{"formula": "tetragonal HfCuSi2", "sg": "P4/nmm", "case": "under biaxial strain of -2.4% in the (001) plane", "xc": "LDA", "calculated electronic band gap [eV]": 0.00}
{"formula": "PdCuO2", "sg": "C2/m", "case": "on the lattice of PdAgO2", "xc": "vdW-DF-cx", "calculated electronic band gap [eV]": 0.00}
{"formula": "monoclinic Ca2PbFeCl8", "sg": "P2/m", "xc": "HSE06", "calculated electronic band gap [eV]": 3.90}
{"formula": "orthorhombic ZnBe2S3", "sg": "Fdd2", "xc": "HSE06", "calculated electronic band gap [eV]": 4.10}
{"formula": "rhombohedral Ag3SnTe3", "sg": "R-3", "xc": "HSE06", "calculated electronic band gap [eV]": 0.00}
{"formula": "trigonal BSe", "sg": "P-3m1", "xc": "HSE06", "calculated electronic band gap [eV]": 2.76}
{"formula": "trigonal Ba5TaSb3O15", "sg": "P3m1", "xc": "HSE06", "calculated electronic band gap [eV]": 2.55}
{"formula": "orthorhombic Cu2MgIn2S5", "sg": "C222_1", "xc": "DD-r²SCANH with spin-orbit coupling", "calculated electronic band gap [eV]": 1.70}
{"formula": "trigonal ordered AlAs0.5Sb0.5", "sg": "P3m1", "xc": "HSE06", "calculated electronic band gap [eV]": 0.92}
{"formula": "orthorhombic CaV3O5", "sg": "Cmcm", "xc": "HSE06", "calculated electronic band gap [eV]": 0.71}
{"formula": "tetragonal ordered EuCd0.5Zn0.5", "sg": "P4/mmm", "xc": "r²SCAN+rVV10", "calculated electronic band gap [eV]": 0.00}
{"formula": "hexagonal LiNd3SiS7", "sg": "P6_3", "xc": "HSE06", "remark": "4f levels left out", "calculated electronic band gap [eV]": 2.75}
{"formula": "Tl2Ni2NpS4", "sg": "C2/m", "xc": "HSE06", "calculated electronic band gap [eV]": 1.59}
{"formula": "monoclinic HgZn2Te3", "sg": "Cc", "xc": "r²SCAN+rVV10", "calculated electronic band gap [eV]": 0.97}
{"formula": "cubic ordered PbGe0.25Sn0.75", "sg": "P-43m", "xc": "r²SCAN", "calculated electronic band gap [eV]": 0.00}
{"formula": "ilmenite NaBiO3", "sg": "R-3", "case": "on the r2SCAN structure", "xc": "DD-r²SCANH with spin-orbit coupling", "calculated electronic band gap [eV]": 3.59, "experiment": "band gap 2.6 eV"}